Calculated properties

Ni5V(PO4)6 in R3 by r2SCAN+U -> maximum spin moment within an atomic sphere 1.83 Bohr magnetons
La2CoPtO6 in #148 by r2SCAN+U -> maximum spin moment within an atomic sphere 2.55 Bohr magnetons; vs measured: La2CoPtO6 (monoclinic double perovskite, P21/c): ordered moment = 2.8 μB (for Co, 12 K, neutron powder diffraction)
CuFeAsO6 in C2/c by r2SCAN+U -> maximum spin moment within an atomic sphere 2.55 Bohr magnetons, energy of the most stable non-altermagnetic spin configuration with respect to the most stable altermagnetic one -5.4 meV per magnetic atom
Nb4V2C3As3 in #15 by r2SCAN -> maximum spin moment within an atomic sphere 0.62 Bohr magnetons
Ac5Np2S12 in #12 by r2SCAN+rVV10 -> maximum spin moment within an atomic sphere 2.64 Bohr magnetons
Ti6Al7 in #166 by r2SCAN -> maximum spin moment within an atomic sphere 0.41 Bohr magnetons
LaScGa in #62 by r2SCAN -> maximum spin moment within an atomic sphere 0.10 Bohr magnetons
FrVCl3 in P63/mmc by r2SCAN+U+rVV10 -> maximum spin moment within an atomic sphere 2.44 Bohr magnetons, energy of the most stable non-altermagnetic spin configuration with respect to the most stable altermagnetic one -0.3 meV per magnetic atom